Q: What does HSE06 hybrid DFT give for SiBiPo3 [R-3]?
A: The calculated band-gap energy is 0.19 eV.

Task: estimate the G0W0 with spin-orbit coupling result for ZnIn2SeS3 [P21/m].
Answer: calculated band-gap energy 2.39 eV

Task: estimate the HSE06 hybrid DFT result for BrIZr [P$\bar{3}$m1].
Answer: calculated band-gap energy 0.76 eV

Task: estimate the r2SCAN meta-GGA result for rubidium indium molybdate (RbInMo$_2$O$_8$) [P$\bar{3}$m1].
Answer: calculated band-gap energy 4.63 eV

Task: estimate the HSE06 hybrid DFT result for a 2D sheet of tungsten disulfide (WS$_2$).
Answer: calculated band-gap energy 2.54 eV

In the lab, Cu2SiTe4Zn (tetragonal, I-42m) shows a band gap of 1.47 eV.
Q: What does r2SCAN meta-GGA give for Cu$_2$SiTe$_4$Zn [I$\bar{4}$]?
A: The calculated band-gap energy is 0.73 eV.

Q: What does r2SCAN meta-GGA give for Al$_2$N$_3$Sc [I$\bar{4}$m2]?
A: The calculated band-gap energy is 2.93 eV.

Task: estimate the r2SCAN meta-GGA result for TaHfN [P4/nmm].
Answer: calculated band-gap energy 0.00 eV

As measured, unstrained AlP (zincblende, F-43m) has a band gap of 2.45 eV (298 K, indirect).
Q: What does HSE06@PBE give for zinc-blende aluminum phosphide [F$\bar{4}$3m] (+0.8% isotropic strain within the (110) plane)?
A: The calculated band-gap energy is 2.25 eV.

Q: What does revPBE give for AgAuO [P4/mmm]?
A: The calculated band-gap energy is 0.00 eV.

Q: What does HSE06 hybrid DFT give for BaI$_6$Pb$_2$ [P$\bar{6}$2m]?
A: The calculated band-gap energy is 2.28 eV.

In the lab, Lu2S3 (R-3c) shows a band gap of 3.2 eV.
Q: What does r2SCAN meta-GGA give for epsilon-lutetium sulfide?
A: The calculated band-gap energy is 2.86 eV.